Calculated properties

Compound & Space group & Case & measured & Functional & Cell volume per atom [Å³ per atom] \\
\hline
orthorhombic SnMgCSe & Amm2, #38 & - & - & DFT-r2SCAN & 21 \\
cubic Al3W & Pm-3m, #221 & - & - & vdW-DF3-opt2 & 15 \\
tetragonal CaBeO2 & I-42d, #122 & ε_biax = +1.5% in the (001) plane & - & DFT (LDA) & 10 \\
orthorhombic Cu4Te5Se & Pmmn, #59 & - & - & DFT-r2SCAN & 24 \\
rhombohedral aluminum hydride & R-3c, #167 & - & AlH3 (Pnnm): volume = 9.52 Å³/atom (293 K, diffraction) & vdW-DF2 & 9 \\
rhombohedral ScRbS2 & R3m, #160 & - & ScRbS2 (R-3m): volume = 23.98 Å³/atom (293 K, diffraction) & DFT-r2SCAN & 24 \\
orthorhombic Ti2PbCaO6 & Pmc21, #26 & - & - & DFT-r2SCAN & 12 \\
MgZr5Ir6 & Immm & - & - & DFT-r2SCAN & 17 \\
tetragonal AlGaP2 & P-4m2, #115 & - & - & DFT-PBEsol & 20 \\
orthorhombic In4PtIrBa2 & Amm2, #38 & - & - & PET-OMat-S (machine-learned potential) & 28 \\
InGaS3 & Cmc21 & - & - & r²SCAN+rVV10 & 22 \\
tetragonal Ga2AgPt3 & P4/mmm, #123 & - & - & PET-OMAD-S (machine-learned potential) & 15 \\
monoclinic W6TaTi2 & C2/m, #12 & - & - & HSE12 & 16 \\
LaIn(PO4)2 & P-3 & - & - & DFT-r2SCAN & 13 \\
Li2BaSnSe4 & I-42m & - & - & r²SCAN+rVV10 & 27 \\
rhombohedral MnZn2GeO6 & R3, #146 & - & - & r²SCAN+U & 10 \\